[r2SCAN+rVV10] LaSi3As5 in P21: theoretical density = 4.78 g/cm³, energy above the lowest-energy combination of other phases = 51 meV atom⁻¹, cohesive energy = 4.22 eV atom⁻¹, Fermi-level density of states = 0.02 per eV per atom
[DFT-r2SCAN] GdWC₂ in Pnma, #62: theoretical density = 11.42 g/cm³, energy above the lowest-energy combination of other phases = 10 meV atom⁻¹, cohesive energy = 7.13 eV atom⁻¹, Fermi-level density of states = 0.28 per eV per atom
[DFT-r2SCAN] Sr7Al3N2 in Cmmm: theoretical density = 3.42 g/cm³
[DFT-r2SCAN] Sn2Mn2S3Te in Pm: theoretical density = 4.464 g/cm³, mean nearest-neighbour distance = 2.495 angstrom, lattice parameter along the a axis = 6.508 angstrom, lattice parameter b = 4.187 angstrom, c = 7.812 angstrom, cell angle beta (conventional cell) = 93.54 degrees
[r2SCAN+rVV10] a-ZrO₂–Y₂O₃–SiO₂ (76.8 mol% ZrO₂, 8.1 mol% Y₂O₃, 15.1 mol% SiO₂) (remark: a learned potential made the glass): density (d) = 5.060 g/cm³, E = 129.735 GPa, cation coordination number (mean) = 6.211, average bond length d_avg = 2.125 angstrom, formation energy E_f = -3.592 eV atom⁻¹
[DFT-r2SCAN] SrAgSb in P6₃/mmc, #194: theoretical density = 6.132 g/cm³, mean nearest-neighbour distance = 3.010 angstrom, lattice parameter along the a axis = 4.779 angstrom, c = 8.688 angstrom, mean distance between the strontium site and the 14 closest atoms = 3.630 angstrom; vs experiment: a = 4.763, c = 8.534 Å (single crystal, powder XRD)
[DFT-r2SCAN] Nb₅Co₃ in Im3̄m, #229: theoretical density = 8.62 g/cm³, energy above the lowest-energy combination of other phases = 44 meV atom⁻¹, cohesive energy = 5.85 eV atom⁻¹, Fermi-level density of states = 0.60 per eV per atom
[r2SCAN0] Hf₇ZrO₁₆ in P1, #1: theoretical density = 9.66 g/cm³, energy above the lowest-energy combination of other phases = 0 meV atom⁻¹
[DFT-PBEsol] YCuGa₂Al₄ in P4/mmm, #123: theoretical density = 4.748 g/cm³, mean nearest-neighbour distance = 2.546 angstrom, lattice parameter along the a axis = 4.174 angstrom, c = 8.028 angstrom, mean distance between the copper site and the 8 closest atoms = 2.487 angstrom
[DFT-r2SCAN] Mg₄CdSe₅ in Cmc2₁, #36: theoretical density = 3.75 g/cm³, energy above the lowest-energy combination of other phases = 1 meV atom⁻¹, cohesive energy = 3.39 eV atom⁻¹
[r2SCAN+rVV10] amorphous La38Al24Hf21Si17 oxide (remark: a learned potential made the glass): density (d) = 5.741 g/cm³, E = 91.503 GPa, cation coordination number (mean) = 5.724, average bond length d_avg = 2.190 angstrom, formation energy E_f = -3.520 eV atom⁻¹
[r2SCAN+rVV10] Mg4Te3Se in Pmm2: theoretical density = 3.70 g/cm³, energy above the lowest-energy combination of other phases = 18 meV atom⁻¹, cohesive energy = 3.31 eV atom⁻¹
[r2SCAN+rVV10] AgSn₂Bi₃ in P3̄m1, #164: theoretical density = 9.32 g/cm³, energy above the lowest-energy combination of other phases = 127 meV atom⁻¹, cohesive energy = 2.83 eV atom⁻¹, Fermi-level density of states = 0.55 per eV per atom
[r2SCAN+rVV10] a-Sb₃₇Se₃₃Ge₃₀ (remark: a learned potential made the glass): mass per unit volume = 5.33 g/cm³
[DFT-r2SCAN] Ti₂Se in P6₃/mmc, #194: theoretical density = 5.513 g/cm³, mean nearest-neighbour distance = 2.592 angstrom, lattice parameter along the a axis = 3.283 angstrom, c = 11.27 angstrom, mean distance between the titanium site and the 6 closest atoms = 2.711 angstrom
[r2SCAN+rVV10] a-Al₀.₄₁Si₀.₃₂Ba₀.₂₇O₁.₁₃N₀.₂₆ (remark: a learned potential made the glass): mass per unit volume = 3.73 g/cm³
[r2SCAN+rVV10] a-In₂O₃–MgO–SnO₂ (49.3 mol% In₂O₃, 28.4 mol% MgO, 22.4 mol% SnO₂) (remark: a learned potential made the glass): density (d) = 6.304 g/cm³, E = 119.871 GPa, cation coordination number (mean) = 5.504, average bond length d_avg = 2.125 angstrom, formation energy E_f = -1.956 eV atom⁻¹
[r2SCAN+rVV10] GaAsO₄ in Pnc2, #30: theoretical density = 6.23 g/cm³, cohesive energy = 4.58 eV atom⁻¹; vs experiment: GaAsO4 (hexagonal, P3121): density 4.2 g/cm³
[r2SCAN+rVV10] a-HfO₂-BaO (molar ratio 78:22) (remark: a learned potential made the glass): mass per unit volume = 8.19 g/cm³
[r2SCAN+rVV10] a-Al₂O₃–TeO₂ (26.6 mol% Al₂O₃, 73.4 mol% TeO₂) (remark: a learned potential made the glass): mass per unit volume = 4.67 g/cm³
[DFT-r2SCAN] BeCd4S4Se in R3m: theoretical density = 4.637 g/cm³, mean nearest-neighbour distance = 2.423 angstrom, lattice parameter along the a axis = 4.041 angstrom, c = 50.59 angstrom, mean distance between the cadmium site and the 4 closest atoms = 2.543 angstrom
[DFT-r2SCAN] α-B₂O₃: theoretical density = 2.52 g/cm³, energy above the lowest-energy combination of other phases = -1553 meV atom⁻¹, cohesive energy = 6.72 eV atom⁻¹; vs experiment: density 2.56 g/cm³ (B2O3-I (hexagonal)), cohesive energy 6.4718 eV per atom (hexagonal, 0 K)
[HSE06+D3] HfRuI₄Br₂ in C2/m, #12: theoretical density = 5.546 g/cm³, mean nearest-neighbour distance = 2.633 angstrom, lattice parameter along the a axis = 6.980 angstrom, lattice parameter b = 12.92 angstrom, c = 6.304 angstrom, cell angle beta (conventional cell) = 93.69 degrees
[DFT-r2SCAN] CaZrSe₃ in Pnma, #62: theoretical density = 4.88 g/cm³, energy above the lowest-energy combination of other phases = 73 meV atom⁻¹, cohesive energy = 4.87 eV atom⁻¹